Calculated properties

compound & symmetry & case & functional & remark & result & measured \\
\hline
HgIBr & Cmc21 & - & r2SCAN+rVV10 & - & theoretical least direct gap with spin-orbit coupling 2.12 eV & HgIBr (alloy, Cmc21): band gap 2.7 eV (approximate absorption edge from UV-vis diffuse reflectance) \\
amorphous SiO2 & - & substitutional S on the O site, mean across sites & HSE & this method missed its lab check; a learned potential made the glass; HSE06 spreads holes too much in silica & vertical level above valence band (charge -1 to 0) 4.94 eV; vertical level below conduction band (charge -1 to 0) 2.55 eV & - \\
CIN & Pmmn & - & SevenNet-l3i5+D3(BJ) (machine-learned potential) & doubtful: it relaxed to a cell whose proportions differ from the given one's by over 8% & bulk modulus 23 GPa & - \\
BaMo6O10 & Pnma & - & r2SCAN+U & - & formation energy -1.9 eV per atom & - \\
Na2UO3(IO3)4 & C2 & - & r²SCAN & - & nearest neighbours (I–O) 1.80 Å; nearest neighbours (U–O) 1.82 Å; nearest neighbours (O–O) 1.86 Å; nearest neighbours (Na–O) 2.26 Å & - \\
Nb3I8 & P3m1 & - & r2SCAN+D4 & - & formation energy -0.7 eV per atom & - \\
AgCd2InSe4 & I-42m & missing In atom, Δμ at the growth limit of lowest defect ΔHf & r2SCAN+rVV10 with HSE06 band edges & further charges may be stable & formation energy with Fermi level at valence band top (charge -3) 5.24 eV & - \\
NaLi11Ag6BiSb5 & P-4m2 & - & r²SCAN & - & magnetic moment 0.0 μB per atom & - \\
C17H14N2O & P-1 & - & r2SCAN+rVV10 & - & bulk over shear modulus 3.19; longitudinal sound speed 3.57 km/s; transverse sound speed 1.68 km/s; mean sound speed 1.89 km/s; Debye temperature 266 K; minimum lattice thermal conductivity 0.86 W/(m K) & - \\
GaAlGeSiAs2 & P3m1 & - & Boltzmann equation in r2SCAN & - & share of the lattice thermal conductivity that is tunnelling between modes at 300 K by the Boltzmann equation in r2SCAN 0.29 %; ratio of the best direction's lattice thermal conductivity to the worst's at 300 K by the Boltzmann equation in r2SCAN 1.39; lattice thermal conductivity in its worst direction at 300 K by the Boltzmann equation in r2SCAN 37.97 W/(m K); mean width of the phonons, as a share of their frequency, at 300 K by the Boltzmann equation in r2SCAN 0.30 %; mean lattice thermal conductivity in r2SCAN at 300 K 47.9 W/(m K) & - \\
Ti2ZnSn & P4/mmm & - & optPBE-vdW & - & density of states within about 0.4 eV of the Fermi level 0.813 states/eV per atom & - \\
Hf2NiPdSn2 & Pm & - & r2SCAN + SOC & - & r2SCAN gap with the coupling 0.26 eV & - \\
Hf2V3MnH2 & C2/m & - & r²SCAN & - & largest atomic moment 2.83 μB; magnetisation 0.01 T; size of the spin polarisation at Fermi level 24 % & - \\
GaSBr & Pca21 & - & HSE & - & theoretical band gap 3.9 eV & - \\
ZrSi5C6 & R3 & lattice parameters set to TiSi5C6 values & r²SCAN & - & mean distance to the nearest neighbour 1.880 Å; mean distance from the Zr site to its 4 nearest neighbours 2.148 Å & - \\
CuAu2NbTeSe3 & Cm & - & HSE & - & theoretical least direct gap 2.03 eV & - \\
CaGa4O7 (100)/tetragonal GeO2 (100) interface & - & - & r2SCAN+rVV10 with HSE06 band edges & - & valence offset (film less substrate) 0.80 eV; conduction offset (film less substrate) 1.53 eV & - \\
TaBO4 (100)/ScF3 (110) & - & - & r2SCAN+rVV10 & - & work of separation 2.05 J/m²; shortest distance across 1.96 Å; interface dipole -1.21 eV & - \\
Mg5Sn6 & Immm & - & r²SCAN & - & interband ε2 (3 eV) 20; interband ε2 (5 eV) 2.3 & - \\
Ta2Ru5Ge & Pbam & - & r²SCAN & - & reflectance (450 nm) 57 %; reflectance (550 nm) 52 %; reflectance (633 nm) 50 %; reflectance (650 nm) 50 % & - \\
Ti4PdPtNi2Si4 & Pm & - & HSE & - & theoretical smallest direct gap 1.121 eV; hole mass (harmonic mean over directions) 0.965 m_e & - \\
cubic SrF2 & Fm-3m & - & MS2 & - & formation energy -3.9 eV per atom & formation enthalpy -289 kcal/mol (298 K) \\
BaPbHf2O6 & Cm & - & HISS & doubtful & hole mass (harmonic mean over directions) 3.607 m_e & - \\
amorphous Si-Mg-Al-O (cation ratio Si:Mg:Al = 64:29:7) & - & - & r2SCAN+rVV10 & a learned potential made the glass; this method failed its lab check; its conductivities tend to be low & Allen-Feldman thermal conductivity at 300 K 0.999 W/(m K); thermal diffusivity at 300 K 0.497 mm²/s & - \\